- CCl3 (Pnma, Z = 8, 305 K, diffraction): cell volume (measured) 754.2 Å³
- B5H9 (I4mm, 28 atoms per cell, diffraction): cell volume (measured) 275.8 Å³
- Nd5Co21B4 (P6/mmm, 30 atoms per cell, 298 K): cell volume (measured) 397.4 Å³
- H9C5N3 (P212121, 68 atoms per cell, 120 K, diffraction): cell volume (measured) 575 Å³
- HfSe2Cl12 (Fdd2, 120 atoms per cell, diffraction): cell volume (measured) 3255 Å³
- LaPd2P2 (I4/mmm, 10 atoms per cell): cell volume (measured) 172.9 Å³
- Ba2CaMoO6 (Fm-3m, Z = 4, diffraction): cell volume (measured) 588.5 Å³
- LiP (P21/c, Z = 8, diffraction): cell volume (measured) 249.3 Å³
- K2PtCl6 (Fm-3m, Z = 4, 295 K, diffraction): cell volume (measured) 927.9 Å³
- Co3Sn2S2 (rhombohedral shandite, R-3m, hexagonal axes, 21 atoms per cell, hexagonal setting, powder XRD): cell volume (measured) 329.3 Å³
- P (orthorhombic black phosphorus (A17), Cmce, 8 atoms per cell, Cmce setting, X-ray diffraction): cell volume (measured) 152.3 Å³
- Tm(SiPd)2 (I4/mmm, Z = 2): cell volume (measured) 166 Å³
- Ca (cubic, Fm-3m, 4 atoms per cell, phase identified in plasma-sprayed ZrO2-CaO coating, X-ray diffraction): cell volume (measured) 174.5 Å³
- LaCd3P3 (hexagonal ScAl3C3-type, P63/mmc, 14 atoms per cell, powder X-ray diffraction): cell volume (measured) 337.4 Å³
- Gd2Zn17 (R-3m, hexagonal axes, Z = 3, diffraction): cell volume (measured) 923 Å³
- K2CeSi6O15 (C2/c, Z = 4, diffraction): cell volume (measured) 1346 Å³
- Fe2W (MgZn2 type (C14), P63/mmc, 12 atoms per cell): cell volume (measured) 150.6 Å³
- TaTeH6C2Cl5 (Cmc21, Z = 4, 100 K, diffraction): cell volume (measured) 1035 Å³
- CdTe (zinc blende, F-43m, 8 atoms per cell): cell volume (measured) 272.3 Å³
- PrB6 (CaB6 type, Pm-3m, Z = 1): cell volume (measured) 70.5 Å³
- Sm2O3 (I213, Z = 16, diffraction): cell volume (measured) 1306 Å³
- PrBS3 (Pna21, Z = 4, 298 K, diffraction): cell volume (measured) 403.9 Å³
- NaCaIrH6 (F-43m, 36 atoms per cell, powder diffraction): cell volume (measured) 377.9 Å³
- TiN (rock-salt (NaCl type), Fm-3m, Z = 4, 298 K, X-ray diffraction): cell volume (measured) 76.28 Å³